Simulation summary

When rhombohedral HfGeS<sub>2</sub> (No. 166) (on the lattice of HfSnS2) is calculated with DFT (r2SCAN), the lowest q = 0 optical phonon frequency ν<sub>opt</sub> (minus sign if imaginary) is -66.54 cm⁻¹.
When orthorhombic Rb<sub>2</sub>K<sub>3</sub>AgO<sub>2</sub>Te (No. 25) is calculated with DD-RSH-CAM, the computed E<sub>g</sub> (direct) is 3.794 eV.
We ran DFT (r2SCAN) on Fe7Ge (R-3m) and found that its ΔE<sub>f</sub> is -0.05 eV/atom.
We ran hybrid DFT (HSE06) on the Ge<sub>P</sub> defect in orthorhombic InSiP<sub>3</sub> (No. 62) (site 8d at 0.1 0.07 0.59) and found that its acceptor level (0/-) above E<sub>v</sub> is 0.02 eV and its acceptor level (0/-) below E<sub>c</sub> is 0.49 eV.
We ran DFT (r2SCAN) on Ag3Au12In (P-6m2) and found that its indium 5p occupation number per atom is 2.5 and its centroid of the occupied In 5p PDOS (E<sub>F</sub> = 0) is -4.38 eV.
When Ni8GeSi2 (Immm) is calculated with DFT (r2SCAN), the reflectivity at 450 nm is 48 %, the reflectivity at 550 nm is 61 %, the reflectivity at 633 nm is 65 % and the reflectivity at 650 nm is 66 %.
We ran DFT-PBEsol on BaSr2Nb6F20 (C2/c) and found that its volume per atom is 16.4 A^3/atom.
We ran hybrid DFT (HSE06) on hexagonal Be (No. 194) (+1.8% shear strain between [0001] and [11-20]) and found that its average DOS within approximately ±0.2 eV of the Fermi level is 0.054 states/eV per atom.
When Ce on Hf's site in HfO2 (Pca21) is calculated with r2SCAN with HSE06 band edges (remark: further charges may be stable), the zero-phonon transition energy for hole capture by the q = -1 defect is 3.68 eV, the Franck–Condon shift for hole capture at charge -1 is 0.91 eV, the average vibrational quantum for hole capture by a center of charge -1 is 74 meV and the peak emission energy E<sub>em</sub> for hole capture at charge -1 (if radiative) is 2.78 eV.
When tetragonal Mg<sub>4</sub>Zn<sub>3</sub>In (No. 123) is calculated with DFT (r2SCAN), the average QTAIM charge of Mg is 1.53 e, the average QTAIM charge of Zn is -1.48 e and the average QTAIM charge of In is -1.67 e.
When orthorhombic K<sub>2</sub>InI<sub>3</sub> (No. 71) is calculated with r2SCAN+rVV10, the In quadrupolar coupling constant C<sub>Q</sub> (absolute value) is 16.8 MHz and the frequency of the uppermost In NQR line is 2.80 MHz.
When SrLaIrO6 (P-31c) is calculated with DFT (r2SCAN), the mass per unit volume is 6.11 g/cc.
We ran DFT (r2SCAN) on orthorhombic MoPtPd(110) surface (No. 44) (11.2 Å film) and found that its average nearest-neighbour interatomic distance is 2.652 Å, its slab thickness between the outermost nuclei is 9.185 Å and its closest atom–atom distance is 2.527 Å.
When monoclinic MgAgF<sub>4</sub> (No. 14) is calculated with hybrid DFT (HSE06), the volume per atom is 12.6 A^3/atom.
When tetragonal SrCu<sub>2</sub>SiS<sub>4</sub> (No. 121) is calculated with DFT-PBEsol, the lowest q = 0 optical phonon frequency ν<sub>opt</sub> (minus sign if imaginary) is 60.72 cm⁻¹, the average electronic part of the relative permittivity is 7.426, the directionally averaged lattice thermal conductivity κ<sub>L</sub> at 300 K is 1.160 W m⁻¹ K⁻¹, the lattice contribution to the thermal conductivity normal to the c axis at 300 K is 1.378 W m⁻¹ K⁻¹, the c-axis component of the lattice thermal conductivity tensor at 300 K is 0.723 W m⁻¹ K⁻¹ and the orientation-averaged phonon thermal conductivity at 300 K for isotopically pure material is 1.161 W m⁻¹ K⁻¹.
We ran r2SCAN + spin-orbit coupling on rhombohedral ordered Cs<sub>0.5</sub>Rb<sub>0.375</sub>Na<sub>0.125</sub>Br (No. 166) and found that its valence-band spin splitting Δ<sub>v</sub> is 0.00 meV, its valence-band spin-splitting coefficient α is 0.00 eV Å, its SOC-induced conduction-band spin splitting is 0.00 meV and its k-linear conduction-band spin-splitting coefficient is 0.00 eV Å.
When monoclinic Na<sub>2</sub>Lu(CO<sub>3</sub>)<sub>2</sub>F (No. 15) is calculated with DFT (r2SCAN), the electric field gradient V<sub>zz</sub> at Lu is 5.85 ×10²¹ V/m², the asymmetry parameter η of the Lu EFG tensor is 0.90, the Lu quadrupolar coupling constant C<sub>Q</sub> (absolute value) is 493 MHz, the frequency of the uppermost Lu NQR line is 96.6 MHz, the electric field gradient V<sub>zz</sub> at F is -3.88 ×10²¹ V/m² and the asymmetry parameter η of the F EFG tensor is 0.31.
We ran DFT (r2SCAN) on tetragonal ordered Mg<sub>0.5</sub>Hg<sub>0.5</sub>SnP<sub>2</sub> (No. 82) and found that its electron-phonon coupling strength calculated with r2SCAN at a hole concentration of 0.1 per atom is 0.39, its Allen–Dynes log-average phonon frequency (0.1 holes/atom, r2SCAN) is 11.3 meV, its r2SCAN-based critical temperature for superconductivity in anisotropic theory under p-type doping of 0.1 holes per atom is 0.3 K and its r2SCAN superconducting transition temperature at a doping of 0.1 holes per atom is 0.3 K.
When tetragonal CsRb<sub>2</sub>BiO<sub>4</sub> (No. 121) is calculated with DFT-PBEsol, the volume per atom is 24.5 A^3/atom.
We ran DFT (r2SCAN) on trigonal Co<sub>5</sub>Si (No. 164) and found that its ΔE<sub>f</sub> is -0.17 eV/atom.
We ran DFT (r2SCAN) on the Cd<sub>Ga</sub> defect (site 2 of 4) in monoclinic In<sub>4</sub>Ga<sub>4</sub>N<sub>7</sub>As (No. 6) (25% Cd) and found that its average DOS within approximately ±0.4 eV of the Fermi level is 0.103 states/eV per atom.
We ran hybrid DFT (HSE06) on amorphous Si62Ta38 oxide (remark: a learned potential made the glass) and found that its computed band gap including tail states is 5.158 eV.
We ran DFT (r2SCAN) on orthorhombic YbNiIn<sub>2</sub> (No. 63) (-3% uniaxial strain along [010]) and found that its volume per atom is 20.4 A^3/atom. Measurements on unstrained YbNiIn2 (Cmcm) find a volume of 21.08 Å³/atom (diffraction).
We ran DFT (r2SCAN) on tetragonal Zr<sub>4</sub>AgHg<sub>3</sub> (No. 139) and found that its ΔE<sub>f</sub> is -0.20 eV/atom.